Computed values

formula	symmetry	system	theory	remark	result	expt.
Ba3SnO5	#140	electron transport	HSE06 + SOC	-	Seebeck coefficient at 300 K and a carrier concentration of 1e+18 cm⁻³ -388 μV/K; Seebeck coefficient at 300 K and a carrier concentration of 1e+19 cm⁻³ -199 μV/K; Seebeck coefficient at 300 K and a carrier concentration of 1e+20 cm⁻³ -62 μV/K	-
C19H15BrO3	#2	-	r2SCAN+rVV10	-	enthalpy of formation -0.12 eV per atom	-
GdRu2SiC	#63	isolated Al impurity	DFT (r2SCAN)	it replaces Si	ΔH_sol at saturation 0.18 eV; solute relaxation volume 3.3 Å³ per solute atom	-
Mg2Hg5Se2Te5	#160	lattice fixed to that of Mg2Cd5Se2Te5	hybrid DFT (HSE06)	-	theoretical energy band gap 0.00 eV	-
CdZn2S3	#9	vacant Zn site, Wyck. 4a, frac. coords. 0.0 0.25 0.5	hybrid DFT (HSE06)	-	(2+/0) transition level above the valence band 0.64 eV; (2+/0) transition level below the conduction band 2.18 eV; (0/2-) transition level above the valence band 1.09 eV; (0/2-) transition level below the conduction band 1.73 eV	-
cubic InAs (110) covered by monoclinic As2Se3 (010)	-	-	r2SCAN+rVV10	-	work of separation 0.381 J/m^2; minimum distance across the interface d_min 3.01 angstrom; interface dipole Δ -0.218 eV	-
Ga2Se5	C2/m	-	r2SCAN + SOC	-	relaxation-time-normalized electrical conductivity of the undoped crystal along its most conductive axis at 900 K 0.0034 ×10¹⁸ per Ω m s; intrinsic conductivity per relaxation time σ/τ at 900 K along the second most conductive axis 0.0011 ×10¹⁸ per Ω m s; electrical conductivity divided by relaxation time (undoped, third-best conducting axis, 900 K) 0.00057 ×10¹⁸ per Ω m s	-
ordered In0.125Ga0.875N	#8	O substituting for N, Wyck. 2a, frac. coords. 0.27 0 0.67	r2SCAN with HSE06 band edges	further charges may be stable	(+/0) donor level above the valence band 2.67 eV; (+/0) donor level below the conduction band 0.02 eV	-
NbAlCo4	#216	-	DFT (r2SCAN)	-	net magnetization 0.98 Bohr magnetons per atom	-
Mg4MnB10	P6/mmm	-	DFT (r2SCAN)	-	shear modulus of elasticity 128 GPa; elastic modulus (E) 304 GPa	-
MgAg3Ga2	#65	-	DFT (r2SCAN)	-	ħω_p (intraband, unscreened) 7.68 eV; lowest principal unscreened plasma frequency 7.32 eV; lowest-energy plasmon 10.60 eV; negative of the ratio of the real to the imaginary part of the permittivity at 633 nm 1.0; total solar absorptance of an opaque surface 22 %; light transmittance τv of a 10 nm layer 21 %	-
YbInBr3	#63	-	r2SCAN+rVV10	-	electron effective mass along a 0.37 m₀; effective mass of electrons along the crystallographic b axis 0.43 m₀; electron mass parallel to the c-axis 0.50 m₀	-
NaSi	C2/c	self-trapped electron	DFT (r2SCAN)	no self-trapped carrier was found	trapping energy E_trap 0.00 eV	-
Mg7Si8O22(O2)	#12	-	DFT (r2SCAN)	-	E_above_hull 50 meV/atom; atomization energy per atom 5.95 eV per atom; mass density 2.86 g cm⁻³	-
cubic Li2Te (111) covered by rhombohedral NaInSe2 (10-14)	-	-	r2SCAN+rVV10	-	work of separation 0.43 J/m^2; minimum distance across the interface d_min 2.56 angstrom; interface dipole Δ 0.37 eV	-
MgGa2GeN4	Pmn21	-	hybrid DFT (HSE06)	-	theoretical direct gap Eg^dir 3.68 eV; theoretical band-gap energy (incl. SOC) 3.67 eV	-
Ba2Ag2TiSe4S	#8	-	DFT (PBEsol)	-	density of states N(E) averaged over approximately EF ± 0.2 eV 0.133 states/eV per atom	-
Ba3Y4O9(11-20) surface	#182	-	DFT (r2SCAN)	-	surface energy per unit area 1.11 J/m^2	-
CaSnF6	#149	-	r2SCAN shifted to the HSE06 gap	-	refractive index extrapolated to infinite wavelength 1.42; electronic dielectric constant 2.01; n at 589 nm 1.42; birefringence in the long-wavelength limit 0.010; Δn(589 nm) 0.011; Abbe number Vd 92	-
LaSc2Pt2	#139	-	DFT (r2SCAN)	-	wavelength of the dip in R(λ) 390 nm; dip reflectance 32 %	-
NdNi2P2	#139	-	DFT (r2SCAN)	-	R(450 nm) 41 %; R(550 nm) 47 %; R(633 nm) 49 %; R(650 nm) 49 %	-
Ca2PaIr2	#15	-	DFT (r2SCAN)	-	Vzz(Ca) -3.27 ×10²¹ V/m²; ηQ(Ca) 0.53; absolute value of the nuclear quadrupole coupling constant of calcium 3.23 MHz; highest NQR transition frequency for Ca 0.671 MHz	-
V2Se3	#2	-	DFT (r2SCAN)	-	E_above_hull 4 meV/atom; atomization energy per atom 4.38 eV per atom; mass density 5.56 g cm⁻³	-
V3CP(001) surface	#63	V termination above C and, on the other side, VP termination above V	DFT (r2SCAN)	-	mean surface excess energy per unit area 2.48 J/m^2; half the trace of the mean surface stress tensor (tensile positive) 3.8 N/m	-
Fm-3m Ag(110) on Ia-3 AgSbF6(110)	-	-	r2SCAN+rVV10 with HSE06 band edges	this method failed a lab check: a barrier's change between two metals on one substrate	φBn 1.42 eV; φBp 1.92 eV	-
Nb5Se4	#87	Au substituting for Nb (12-fold site), 1 of 15 replaced	GFN1-xTB (tight binding)	doubtful: it relaxed to a cell whose proportions differ from the given one's by over 8%	density of states N(E) averaged over approximately EF ± 0.4 eV 1.414 states/eV per atom	-
Mn9Fe4O24	Cm	-	r2SCAN+U	-	effective mass of electrons 2.90 m₀	-
ZrS3 (zirconium trisulphide)	#11	uniaxial strain ε = +1.5% along [010]	PET-OMat-S+D3(BJ) (machine-learned potential)	without LO-TO splitting	highest Γ-point phonon frequency 518 cm^-1	unstrained ZrS3 (P21/m): highest zone-centre phonon 525 cm⁻¹ (Raman)
PtNb2Se6	C2/m	at 3 GPa	r2SCAN+D3(BJ)	-	a-axis lattice constant 12.05 angstrom; unit cell dimension b 3.341 angstrom; c 10.18 angstrom; mass density 7.638 g cm⁻³; mean nearest-neighbour (NN) spacing 2.513 angstrom; minimum first-shell distance around Nb 2.585 angstrom	-
α-iron sesquioxide	-	+2.25% shear deformation between [11-20] and [0001]	DFT (r2SCAN)	-	largest atomic spin magnetic moment 4.182 μ_B; E(ε) − E(0) 1.367 meV/atom; shear stress component 1.829 GPa	unstrained Fe2O3 (α, corundum, R-3c): ordered moment 5 μB (for Fe)
Ca4PS2Cl	#139	-	DFT (r2SCAN)	-	E_above_hull 10 meV/atom; atomization energy per atom 4.56 eV per atom; mass density 2.53 g cm⁻³	-
3C-carborundum	-	interstitial N diffusion, q=0, unpaired electrons: 1	hybrid DFT (HSE06)	-	Em (3D) 2.09 eV	-